compound	symmetry	case	measured	theory	remark	result
Pr2Fe2O3S2	I4/mmm, no. 139	-	-	hybrid DFT (HSE06)	4f levels left out	calculated smallest direct gap 3.05 eV
Y2ZnNiO6	R-3, no. 148	-	-	r2SCAN+U	-	calculated smallest direct gap 1.90 eV
chalcopyrite ZnSnAs2	I-42d	-	band gap = 0.7 eV, band gap = 0.7 eV (polycrystal, thermal gap from Arrhenius slope of high-temperature conductivity)	hybrid DFT (HSE06)	-	calculated smallest direct gap 0.76 eV; calculated band gap with SOC 0.64 eV; calculated lowest direct bandgap including spin-orbit interaction 0.64 eV
In2Pa2S5	Cmce, no. 64	-	-	hybrid DFT (HSE06)	-	calculated smallest direct gap 0.88 eV
Bi(TeO3)F	Pca21, no. 29	-	-	hybrid DFT (HSE06)	-	calculated smallest direct gap 4.56 eV; calculated band gap with SOC 4.05 eV; calculated lowest direct bandgap including spin-orbit interaction 4.08 eV
Tl2Ag2Se3S	C2, no. 5	-	-	hybrid DFT (HSE06)	-	calculated smallest direct gap 0.15 eV; calculated band gap with SOC 0.11 eV; calculated lowest direct bandgap including spin-orbit interaction 0.11 eV
K3NpCl7	Cm	-	-	r2SCAN+U	-	calculated smallest direct gap 2.05 eV; calculated band gap with SOC 2.09 eV
K2Cu(C2O4)2·4H2O	P21/c	-	-	hybrid DFT (HSE06)	-	calculated smallest direct gap 4.57 eV
CuGa5Te8	P-42m, no. 111	-	-	hybrid DFT (HSE06)	-	calculated smallest direct gap 1.00 eV; calculated band gap with SOC 0.76 eV; calculated lowest direct bandgap including spin-orbit interaction 0.76 eV
2H-WSe2	P63/mmc	-	smallest direct gap = 1.62 eV (spectroscopic ellipsometry)	SCAN	-	calculated smallest direct gap 1.59 eV
wurtzite CdSe	P63mc, no. 186	after r2SCAN+rVV10 structural relaxation	band gap = 1.74 eV (α, 298 K)	HSE06 with spin-orbit coupling	-	calculated smallest direct gap 1.45 eV
BaSn2F6	C2/c, no. 15	-	-	hybrid DFT (HSE06)	-	calculated smallest direct gap 4.30 eV; calculated band gap with SOC 4.29 eV; calculated lowest direct bandgap including spin-orbit interaction 4.29 eV
La3(SeO3)4F	P63mc, no. 186	-	-	hybrid DFT (HSE06)	-	calculated smallest direct gap 5.79 eV; calculated band gap with SOC 5.66 eV
CsGdMgS3	Cmcm, no. 63	-	-	hybrid DFT (HSE06)	-	calculated smallest direct gap 3.92 eV; calculated band gap with SOC 3.75 eV
In2SeS2	P-3m1, no. 164	-	-	hybrid DFT (HSE06)	-	calculated smallest direct gap 1.99 eV
Fr2PtSe2	Immm, no. 71	-	-	hybrid DFT (HSE06)	-	calculated smallest direct gap 2.40 eV; calculated band gap with SOC 1.88 eV; calculated lowest direct bandgap including spin-orbit interaction 2.35 eV